Computed values

Compound	Space group	System	experiment	Method	Remark	Result
1T-SnSSe	-	+2% (0001) biaxial strain	-	DFT (LDA)	-	min. optical phonon freq. at Γ (imag. as negative) 150.8 cm^-1
half-Heusler TiNiGe	-	-	-	DFT-PBE	-	min. optical phonon freq. at Γ (imag. as negative) 235.1 cm^-1
intermetallic Ru2CuAl	I-4m2	-	-	SevenNet-l3i5 (machine-learned potential)	-	min. optical phonon freq. at Γ (imag. as negative) 87.17 cm^-1
magnesium antimonide Mg3Sb2	P-3m1	-1% axial strain in the [11-20] direction	-	DFT-PBEsol	-	min. optical phonon freq. at Γ (imag. as negative) 74.79 cm^-1
TaSiGe2	R-3m	-	-	PET-MAD-S 1.6 (machine-learned potential)	doubtful: it relaxed to a cell whose proportions differ from the given one's by over 8%	min. optical phonon freq. at Γ (imag. as negative) 110.2 cm^-1
YAg2B2C	I4/mmm	-	-	DFT-PBEsol	-	min. optical phonon freq. at Γ (imag. as negative) 65.97 cm^-1; ρab (phonon-limited, 300 K) 17.69 μΩ cm; c-axis resistivity due to electron-phonon scattering at room temperature 20.86 μΩ cm; λep 0.424; conduction-electron mean free path at room temperature 8.447 nm
LiTlGe	F-43m	-	-	DFT (LDA)	-	min. optical phonon freq. at Γ (imag. as negative) 153.3 cm^-1
Pt2GeSi	P4/mmm	on the lattice of Ru2GeSi	-	PET-OMat-S (machine-learned potential)	-	min. optical phonon freq. at Γ (imag. as negative) 77.99 cm^-1
D022 TiAl3	-	[001] axis strained by +1.6%, remaining dimensions unchanged	TiAl3 (I4/mmm): resistivity 20 μΩ cm (film, approximate value)	DFT-PBEsol	-	min. optical phonon freq. at Γ (imag. as negative) 194.3 cm^-1; ρab (phonon-limited, 300 K) 9.536 μΩ cm; c-axis resistivity due to electron-phonon scattering at room temperature 10.74 μΩ cm; λep 0.160; conduction-electron mean free path at room temperature 15.66 nm
2H delafossite CuInO2	-	(0001)-plane biaxial strain: -3.6%, cell clamped out of plane	-	r²SCAN+rVV10	-	min. optical phonon freq. at Γ (imag. as negative) 24.09 cm^-1
intermetallic AuIn2	Fm-3m	+1% (111) biaxial strain	unstrained AuIn2 (Fm-3m): resistivity 6.3 μΩ cm (273 K)	DFT-PBEsol	-	min. optical phonon freq. at Γ (imag. as negative) 113.7 cm^-1; ρab (phonon-limited, 300 K) 8.004 μΩ cm; c-axis resistivity due to electron-phonon scattering at room temperature 8.154 μΩ cm; λep 0.407; conduction-electron mean free path at room temperature 14.89 nm
NiMgTi2O6	R3	-	-	CHGNet 0.3.0 (machine-learned potential)	-	min. optical phonon freq. at Γ (imag. as negative) 168.2 cm^-1
CaBe2As2	P-3m1	-	-	DFT-PBEsol	-	min. optical phonon freq. at Γ (imag. as negative) 84.45 cm^-1; average κL at room temperature 28.30 W m⁻¹ K⁻¹; in-plane (⊥ c) lattice thermal conductivity at room temperature 34.83 W m⁻¹ K⁻¹; c-axis lattice thermal conductivity at room temperature 15.25 W m⁻¹ K⁻¹; Tr(κL)/3 at room temperature with zero isotopic mass variance 28.73 W m⁻¹ K⁻¹
intermetallic TiRuAgAl	I-4m2	-	-	DFT-PBEsol	-	min. optical phonon freq. at Γ (imag. as negative) 117.1 cm^-1
delta-AuSn	P6_3/mmc	-	resistivity 10 μΩ cm (nickel arsenide structure, 298 K, approximate)	DFT-PBEsol	-	min. optical phonon freq. at Γ (imag. as negative) 53.39 cm^-1; ρab (phonon-limited, 300 K) 9.949 μΩ cm; c-axis resistivity due to electron-phonon scattering at room temperature 13.95 μΩ cm; λep 0.491; conduction-electron mean free path at room temperature 10.44 nm
AlB2-type NbB2	-	-	resistivity 12 μΩ cm (C32, hexagonal), electron–phonon coupling constant 0.36 (polycrystal, by McMillan's formula, McMillan formula from calorimetric Tc and Debye temperature)	DFT-r2SCAN	-	min. optical phonon freq. at Γ (imag. as negative) 425.2 cm^-1; ρab (phonon-limited, 300 K) 9.851 μΩ cm; c-axis resistivity due to electron-phonon scattering at room temperature 9.797 μΩ cm; λep 0.800; conduction-electron mean free path at room temperature 6.715 nm
wurtzite BP	P6_3mc	+2% (0001) biaxial strain	unstrained BP (F-43m): thermal conductivity 540 W/(m K), thermal conductivity 490 W/(m K) (295 K, time-domain thermoreflectance)	DFT-PBEsol	-	min. optical phonon freq. at Γ (imag. as negative) 207.5 cm^-1; average κL at room temperature 325.8 W m⁻¹ K⁻¹; in-plane (⊥ c) lattice thermal conductivity at room temperature 338.0 W m⁻¹ K⁻¹; c-axis lattice thermal conductivity at room temperature 301.4 W m⁻¹ K⁻¹; Tr(κL)/3 at room temperature with zero isotopic mass variance 349.7 W m⁻¹ K⁻¹
tungsten niobium carbide WNbC	R3m	-	-	DFT-PBEsol	-	min. optical phonon freq. at Γ (imag. as negative) 161.0 cm^-1
rubidium platinum carbide Rb2PtC2	P-3m1	-	-	DFT-PBEsol	-	min. optical phonon freq. at Γ (imag. as negative) 36.80 cm^-1; average κL at room temperature 7.163 W m⁻¹ K⁻¹; in-plane (⊥ c) lattice thermal conductivity at room temperature 1.475 W m⁻¹ K⁻¹; c-axis lattice thermal conductivity at room temperature 18.54 W m⁻¹ K⁻¹; Tr(κL)/3 at room temperature with zero isotopic mass variance 7.225 W m⁻¹ K⁻¹
Si2GeSn	Pmm2	+2.25% biaxial strain in the (001) plane	-	rev-vdW-DF2	-	min. optical phonon freq. at Γ (imag. as negative) 74.96 cm^-1
Ag2ScAlO4	P-3m1	-	-	revPBE	-	min. optical phonon freq. at Γ (imag. as negative) 39.34 cm^-1
α-CaF2	-	-1.5% (001) biaxial strain	unstrained CaF2 (fluorite, Fm-3m): thermal conductivity 9.7 W/(m K) (300 K), thermal conductivity 9.5 W/(m K) (298 K, natural)	DFT-PBEsol	-	min. optical phonon freq. at Γ (imag. as negative) 267.8 cm^-1; average κL at room temperature 11.75 W m⁻¹ K⁻¹; in-plane (⊥ c) lattice thermal conductivity at room temperature 11.81 W m⁻¹ K⁻¹; c-axis lattice thermal conductivity at room temperature 11.63 W m⁻¹ K⁻¹; Tr(κL)/3 at room temperature with zero isotopic mass variance 11.82 W m⁻¹ K⁻¹
α-Sn	Fd-3m	+1.5% (001) biaxial strain	-	DFT-PBEsol	-	min. optical phonon freq. at Γ (imag. as negative) 178.1 cm^-1
beryllium mercury sulfide BeHgS2	P3m1	-	-	DFT-PBEsol	-	min. optical phonon freq. at Γ (imag. as negative) 58.30 cm^-1; average κL at room temperature 2.722 W m⁻¹ K⁻¹; in-plane (⊥ c) lattice thermal conductivity at room temperature 3.327 W m⁻¹ K⁻¹; c-axis lattice thermal conductivity at room temperature 1.510 W m⁻¹ K⁻¹; Tr(κL)/3 at room temperature with zero isotopic mass variance 2.738 W m⁻¹ K⁻¹
CaF2-type NiSi2	-	applied [001]–[110] shear of +4.5%	-	GFN1-xTB (tight binding)	-	min. optical phonon freq. at Γ (imag. as negative) 157.4 cm^-1
C15 ZrV2	-	-	-	DFT-PBEsol	-	min. optical phonon freq. at Γ (imag. as negative) 127.7 cm^-1
zinc-blende BeS	-	+0.8% axial strain in the [111] direction	-	DFT-PBEsol	-	min. optical phonon freq. at Γ (imag. as negative) 568.4 cm^-1; average κL at room temperature 178.3 W m⁻¹ K⁻¹; in-plane (⊥ c) lattice thermal conductivity at room temperature 179.6 W m⁻¹ K⁻¹; c-axis lattice thermal conductivity at room temperature 175.6 W m⁻¹ K⁻¹; Tr(κL)/3 at room temperature with zero isotopic mass variance 196.5 W m⁻¹ K⁻¹
B1 ZrN	-	-2% (001) biaxial strain	unstrained ZrN (Fm-3m): electron–phonon coupling constant 0.67; unstrained ZrN (NaCl type, Fm-3m): resistivity 13.6 μΩ cm (298 K); unstrained ZrN (fcc, Fm-3m): resistivity 21 μΩ cm	DFT-PBEsol	-	min. optical phonon freq. at Γ (imag. as negative) 479.3 cm^-1; ρab (phonon-limited, 300 K) 9.123 μΩ cm; c-axis resistivity due to electron-phonon scattering at room temperature 12.25 μΩ cm; λep 0.663; conduction-electron mean free path at room temperature 6.741 nm
AlB2-type TiB2	-	-	-	PET-MAD-S 1.6 (machine-learned potential)	-	min. optical phonon freq. at Γ (imag. as negative) 492.5 cm^-1
strontium germanide SrGe4	I4/mmm	-	-	DFT-PBEsol	-	min. optical phonon freq. at Γ (imag. as negative) 60.77 cm^-1
intermetallic NaIn2	P6_3/mmc	-	-	DFT (LDA)	-	min. optical phonon freq. at Γ (imag. as negative) 32.15 cm^-1